DFT-r2SCAN gives YSc2Mg2 (Cmcm) an interstitial electron count per f.u. of 0.25. HSE06 + spin-orbit coupling predicts that electron transport in SrS$_3$ (Aea2) has an absolute Seebeck coefficient S(T = 600 K) at doping level N = 1e+18 cm⁻³ of -673 μV K⁻¹, an absolute Seebeck coefficient S(T = 600 K) at doping level N = 1e+19 cm⁻³ of -475 μV K⁻¹, an absolute Seebeck coefficient S(T = 600 K) at doping level N = 1e+20 cm⁻³ of -283 μV K⁻¹ and an absolute Seebeck coefficient S(T = 600 K) at doping level N = 1e+21 cm⁻³ of -116 μV K⁻¹. DFT-r2SCAN predicts that the (210) facet of ZrPdGe (Pnma) has a surface energy per unit area of 1.60 J/m^2. DFT-r2SCAN predicts that Mo3Ti on amorphous ZrO2 (remark: a learned potential made the glass) has a work function of the separated electrode of 3.91 eV and an unrelaxed work of adhesion of 3.33 J/m^2. r²SCAN+rVV10 gives Nd$_2$GeCl$_2$ (P$\bar{3}$m1) (remark: 4f levels left out) an E_above_hull of 0.0 meV/atom and a density of 5.07 g/cm³. DFT-r2SCAN predicts that La$_3$Pd$_2$Zn$_2$Ge$_4$ (Immm) has an electric field gradient (EFG) V$_{zz}$ at palladium nuclei of 16.5 ×10²¹ V/m², an EFG asymmetry parameter η at the Pd site of 0.09, a magnitude of the Pd quadrupole coupling constant of 263 MHz, a highest ν$_{NQR}$(Pd) of 78.9 MHz, an electric field gradient (EFG) V$_{zz}$ at zinc nuclei of -2.84 ×10²¹ V/m² and an EFG asymmetry parameter η at the Zn site of 0.46. r²SCAN+rVV10 gives CuZn(110) on Sr2TiO4(001) (K2NiF4 structure) (remark: this method failed a lab check: a work of adhesion's change between two substrates) a W$_{sep}$ of 0.89 J/m^2, an adhesion work (no more than twice the surface energy of the metal) of 0.89 J/m^2 and a Young's contact angle of 117 °. r²SCAN+rVV10 gives glassy SiN:H (54 at.% Si, 12 at.% N and 34 at.% H, 2.168 g/cm3) (remark: a learned potential made the glass) a harmonic phonon specific heat at 500 K of 1.08 J/g·K and a harmonic phonon specific heat at 600 K of 1.15 J/g·K. DFT-r2SCAN predicts that CaZrGeO$_5$ (P$\bar{1}$) has a computed volume deformation potential of the minimum direct band gap of -2.67 eV and a bulk modulus B of 104 GPa. r²SCAN and HSE06 predicts that alpha-Sr$_2$Cu(BO$_3$)$_2$ has an ε$_∞$ of 3.05, a lattice contribution to the static dielectric constant of 4.79, a RI of 1.75, a linear birefringence of 0.085, a below-bandgap Fresnel reflectance of 0.074 and a high-frequency polarizability α$_∞$ of 13.1 Å³ per formula unit. DFT-r2SCAN gives chalcopyrite ZnGeP$_2$ a slope of E$_g$ versus pressure of -15.6 meV/GPa, a computed band gap volume deformation potential of 1.32 eV, a computed volume deformation potential of the minimum direct band gap of 2.08 eV and a bulk modulus B of 84.5 GPa. In the lab, it shows a bulk modulus of 79 GPa (energy-dispersive x-ray diffraction in a diamond anvil cell). DFT-r2SCAN predicts that Cu$_3$MoO$_3$F$_3$ (R3) has an E_above_hull of 93 meV/atom, a cohesive energy of the solid of 4.42 eV/atom and a density of 5.44 g/cm³.